First-principles data

Cl6Cs2LuRb (space group Fm-3m, No. 225) / r²SCAN / density: 3.38 g/cm³ / energy above competing phases: 24 meV/atom / cohesive energy: 3.87 eV/atom
B6Ba2H4O13 (space group P21, No. 4) / HSE06 / calculated least direct gap: 7.23 eV
MoS5SeW2, 2D sheet, -0.5% uniaxial strain along the shortest lattice vector / PBEsol (remark: doubtful) / electron affinity: 4.0 eV
InIrPa (space group Pnma, No. 62), spin-paired calculation / r²SCAN / formation energy: -0.7 eV/atom
β-tin Si / PBE / volume: 15 Å³/atom [measured: Si (Fd-3m): volume 20.02 Å³/atom (diffraction)]
CsCl-type AlRu / PBEsol / density: 8.070 g/cm³ / mean distance to the nearest neighbour: 2.577 Å / lattice constant a: 2.976 Å / mean distance from the Al site to its 8 nearest neighbours: 2.577 Å [measured: density 7.95 g/cm³ (B2), a = 2.992 Å (quoted from Fleischer et al.)]
Cd2I6Sr (space group P-3m1, No. 164) / HSE06+D3 / volume: 37 Å³/atom
wurtzite FLi / PBE0 / calculated band gap: 10.7 eV [measured: FLi (Fm-3m): band gap 13.6 eV (direct, at zone centre)]
chalcopyrite GeMgP2, start: r²SCAN / GW (G0W0 from r²SCAN) / calculated band gap: 2.4 eV [measured: GeMgP2 (sphalerite, F-43m): band gap 2.0 eV]
Ga3N2Sb (space group I-4m2, No. 119) / LDA / volume: 16 Å³/atom
O4Pa2S (space group R-3m, No. 166) / r²SCAN / density: 8.59 g/cm³ / energy above competing phases: 68 meV/atom / cohesive energy: 7.26 eV/atom
GaS (space group P63mc, No. 186), 2D sheet, 3 layers thick / PBE+D3(BJ) / cleavage energy: 0.3 J/m2
Li2NaSb (space group R3m, No. 160) / r²SCAN / density: 3.23 g/cm³ / energy above competing phases: 56 meV/atom / cohesive energy: 2.34 eV/atom
RuW3 (space group Pm-3m, No. 221) / PBEsol / density of states within about 0.2 eV of the Fermi level: 0.954 states/eV per atom / mean Fermi velocity: 5.931 10⁵ m/s / Drude plasma energy (mean over directions): 8.279 eV / resistivity times mean free path, ρλ (mean over directions): 4.945 10⁻¹⁶ Ω m²
marcasite-type FeSe2 (space group Pnnm), -1% uniaxial strain along [001] / PBEsol (remark: without LO-TO splitting) / highest zone-center phonon: 333 cm-1
ceria (CeO2) (space group Fm-3m, No. 225), (001) in-plane biaxial strain of -1% / SevenNet-0 (machine-learned potential) (remark: without LO-TO splitting) / highest zone-center phonon: 425 cm-1 [measured: unstrained CeO2 (fluorite, Fm-3m): highest zone-centre phonon 465 cm⁻¹]
Al2Ge2Sr (space group P-3m1, No. 164) / PBEsol (remark: doubtful) / Drude plasma energy (mean over directions): 1.748 eV / Drude plasma energy (in the basal plane): 1.999 eV / Drude plasma energy (along c): 1.080 eV / resistivity times mean free path, ρλ (along c): 173.3 10⁻¹⁶ Ω m²
AlB2-type TiB2 (space group P6/mmm), at 4.5 GPa / PBEsol / lattice constant a: 3.003 Å / lattice constant c: 3.163 Å / density: 4.671 g/cm³ / mean distance to the nearest neighbour: 1.938 Å / shortest distance from Ti to its first shell of neighbours: 2.347 Å / longest distance from Ti to its first shell of neighbours: 2.347 Å [measured: TiB2 (hexagonal, P6/mmm) at ambient pressure: a = 3.03 Å, density 4.52 g/cm³ (theoretical density)]
(010) O4SiTi surface (space group Cmmm, No. 65), t_film = 6.2 Å / LDA / surface electron affinity: 6.6 eV
Zr2Ir (space group I4/mcm) / r²SCAN+rVV10, from the optical spectrum / plasma energy of the free electrons: 3.46 eV
Br3MoS2 (space group P-1, No. 2) / r²SCAN+U+rVV10 / density: 4.32 g/cm³ / energy above competing phases: 199 meV/atom
Bi2Se6Sn3 (space group C2/m, No. 12) / r²SCAN+rVV10 / formation energy: -0.4 eV/atom
delta-AuSn (space group P63/mmc), at 4 GPa / PBEsol / volume: 22 Å³/atom [measured: AuSn (P63/mmc) at ambient pressure: volume 22.35 Å³/atom (diffraction)]
CeO6ScY2 (space group P-1, No. 2) / r²SCAN+U / density: 5.17 g/cm³ / energy above competing phases: 31 meV/atom